First-principles data

We ran r2SCAN + SOC on MgGaAlS4 (space group Imma) and found that its electronic band gap at the r2SCAN+SOC level is 1.33 eV.
As measured, CaCuSb (P63/mmc) has a volume of 23.29 Å³/atom (diffraction). When CaCuSb (space group P6$_3$/mmc) is calculated with DFT (r2SCAN), the volume per atom is 23.4 Å3/atom.
We ran DFT (r2SCAN) on Ga on Sn's site next to interstitial H in α-SnO (space group P4/nmm) and found that its pair binding energy (positive if bound) for Ga$_{Sn}$[−] + H$_{i}$[+] -> (Ga$_{Sn}$–H$_{i}$)[0] is 2.07 eV.
When GdAg$_2$In (space group Fm$\bar{3}$m) is calculated with DFT (r2SCAN), the ΔE$_f$ is -0.38 eV per atom.
When the InAlSb$_2$ (100) surface (space group P$\bar{4}$m2) (outermost layer InSb, subsurface AlSb, from the bulk band edges) is calculated with r2SCAN+rVV10, the VBM depth below vacuum is 4.81 eV.
When GaAlSb$_2$ (space group R3m) (temperature: 300) is calculated with hybrid DFT (HSE06), the lattice thermal conductivity along the c axis at 300 K (BTE, HSE06) is 41.52 W/m·K.
When Hf$_2$ZrNi$_4$Bi$_4$ (space group I$\bar{4}$2m) (at 300 K) is calculated with DFT (r2SCAN), the κ$_L$ along a is 7.2 W/m·K, the lattice thermal conductivity κ$_l$ in the b direction is 7.2 W/m·K and the phonon thermal conductivity parallel to c is 7.0 W/m·K.
We ran r2SCAN-L on C$_2$H$_2$N$_2$S (space group Pnma) and found that its hole eff. mass (directional harmonic avg.) is 3.745 m0.